{"formula": "Hf2Zr", "sg": "Cmcm, orthorhombic", "xc": "r2SCAN", "Hf 5d orbital occupancy per atom": 3.0, "mean energy of the filled hafnium 5d states measured from the Fermi level [eV]": -1.73, "Zr 4d orbital occupancy per atom": 3.1, "mean energy of the filled zirconium 4d states measured from the Fermi level [eV]": -1.64}
{"formula": "ScTe3", "sg": "P2_1/m, monoclinic", "xc": "r²SCAN+rVV10", "atomic volume [Å³ per atom]": 29.9}
{"formula": "LaHfNbO6", "sg": "P-31c, trigonal", "xc": "r2SCAN", "average on-site force constant of La [N/m]": 136, "average on-site force constant of Hf [N/m]": 381, "average on-site force constant of Nb [N/m]": 456, "average on-site force constant of O [N/m]": 196}
{"formula": "Zr2PtS6", "sg": "P-31m, trigonal", "case": "+1% (0001) biaxial strain", "xc": "HSE06+D3", "a [angstrom]": 6.217, "c-axis length [angstrom]": 6.053, "theoretical density [g/cm3]": 4.670, "mean NN distance [angstrom]": 2.446, "shortest center-to-vertex distance in the Pt coordination polyhedron [angstrom]": 2.414, "longest Pt bond length in the first coordination shell [angstrom]": 2.414}
{"formula": "Sc5Mg2Ni2Pd", "sg": "P4/mbm, tetragonal", "xc": "r2SCAN", "Sc 3d PDOS at E_F (states/eV/Sc atom)": 0.81, "Ni 3d PDOS at E_F (states/eV/Ni atom)": 0.20, "Pd 4d PDOS at E_F (states/eV/Pd atom)": 0.095}
{"formula": "NH4La(SO4)2", "sg": "P2_1/m, monoclinic", "xc": "r²SCAN with spin–orbit coupling", "spin splitting of the valence band [meV]": 0.00, "VB spin-splitting coefficient α [eV Å]": 0.00, "conduction-band spin splitting Δ_c [meV]": 0.00, "spin-splitting coefficient α_CB [eV Å]": 0.00}
{"formula": "ZnCr2O4", "sg": "Fd-3m, cubic", "case": "(3 1 1) surface", "xc": "r²SCAN+U", "surface energy [J m-2]": 2.03}
{"formula": "Au2AgGa", "sg": "P4/mmm", "xc": "r2SCAN", "Au 5d PDOS at E_F (states/eV/Au atom)": 0.075, "Ag 4d PDOS at E_F (states/eV/Ag atom)": 0.059, "Ga 4s PDOS at E_F (states/eV/Ga atom)": 0.11, "Ga 4p PDOS at E_F (states/eV/Ga atom)": 0.36}
{"formula": "CaRhSb2", "sg": "P4/nmm", "xc": "r2SCAN", "plasma energy [eV]": 5.24, "r.m.s. Fermi speed [×10⁵ m/s]": 7.12, "bulk resistivity × electron mean free path [×10⁻¹⁶ Ω m²]": 15.1, "lowest plasma frequency ω_p [eV]": 1.44, "largest principal value of ω_p [eV]": 6.33, "figure of merit ρλ along the optimal transport axis [×10⁻¹⁶ Ω m²]": 10.5}
{"formula": "Cu2HgSiS4", "sg": "Pmn21", "case": "neutral Si vacancy, Si-rich", "xc": "r2SCAN", "E_f (unrelaxed) [eV]": 4.85}
{"formula": "Ni11Fe2O14", "sg": "Pmma, orthorhombic", "xc": "HSE06", "atomic volume [Å³ per atom]": 9.5}
{"formula": "Nb11Mo", "sg": "Immm, orthorhombic", "xc": "r2SCAN", "density of states within about 0.4 eV of the Fermi energy [states/eV per atom]": 1.286}
{"formula": "amorphous Ge–Se–S (49 at.% Ge, 24 at.% Se and 27 at.% S)", "xc": "r²SCAN+rVV10", "remark": "a learned potential made the glass", "density (d) [g/cm3]": 4.162, "Young's modulus (Y) [GPa]": 32.6, "mean number of nearest neighbours": 2.94, "average distance between bonded atoms [angstrom]": 2.404, "formation energy per atom [eV/atom]": -0.150}
{"formula": "CuAu2Te4", "sg": "C2/m, monoclinic", "xc": "r2SCAN", "electric field gradient V_zz at Cu [×10²¹ V/m²]": -0.86, "unsigned quadrupole coupling constant (QCC) of Cu [MHz]": 4.59, "frequency of the uppermost Cu NQR line [MHz]": 2.30}
{"formula": "Ca2NI", "sg": "P6_3/mmc, hexagonal", "case": "(10-10) surface, I (out of Ca2I) termination above 2 Ca (out of Ca2I) and 2 N", "xc": "r2SCAN", "surface energy [J m-2]": 0.42}
{"formula": "4H-SiC", "case": "fluorine–vacancy defect pair (F_i–V_Si)", "xc": "HSE06", "remark": "v_Si–F_i can rearrange into a lower defect; v_Si can rearrange into a lower defect", "E_b (isolated defects minus complex) for Fermi level in the middle of the gap [eV]": 3.39, "E_b (isolated defects minus complex) for neutral pair from neutral constituents [eV]": 5.24}
{"formula": "Zn3CoAl8O16", "sg": "P-4m2, tetragonal", "case": "T/K = 300", "xc": "r²SCAN+U", "wavenumber below which vibrational modes carry 50% of the heat current [cm^-1]": 99, "wavenumber below which vibrational modes carry 90% of the heat current [cm^-1]": 310}
{"formula": "Rh5Ir7", "sg": "C2/m", "xc": "r2SCAN", "CIELAB lightness L*": 90, "CIE 1976 a* coordinate": 1, "CIELAB b*": 1, "colour coordinate C* (CIELAB)": 2}
{"formula": "cubic CrN (100) grown on hexagonal InN (11-20)", "xc": "r²SCAN+rVV10", "ideal work of separation (W_sep) [J m-2]": 1.66, "minimum atom–atom distance between film and substrate [angstrom]": 2.08, "interface dipole [eV]": -0.49}
{"formula": "KLi2PS4", "sg": "I-42m, tetragonal", "xc": "r2SCAN", "ab-plane effective electron mass [m_e]": 0.70, "effective electron mass in the c direction [m_e]": 0.53}
{"formula": "C7H6Cl2O3S", "sg": "P-1, triclinic", "xc": "r²SCAN+rVV10", "C 2p orbital occupancy per atom": 2.5, "DOS-weighted average of E − E_VBM over occupied C 2p states [eV]": -5.78, "H 1s orbital occupancy per atom": 0.6, "DOS-weighted average of E − E_VBM over occupied H 1s states [eV]": -6.30, "O 2p orbital occupancy per atom": 4.6, "DOS-weighted average of E − E_VBM over occupied O 2p states [eV]": -4.78}
{"formula": "C11H11F5O3S", "sg": "P-1, triclinic", "xc": "r²SCAN+rVV10", "atomic volume [Å³ per atom]": 9.3}
{"formula": "BiAsO4", "sg": "C2/c, monoclinic", "xc": "r²SCAN+rVV10", "atomic volume [Å³ per atom]": 11.2, "observed": "BiAsO4 (P21/c): volume = 13.35 Å³/atom (diffraction)"}
{"formula": "Zr3Ti3NiAs2", "sg": "P-62m, hexagonal", "xc": "r2SCAN", "net magnetization [μ_B/atom]": 0.00}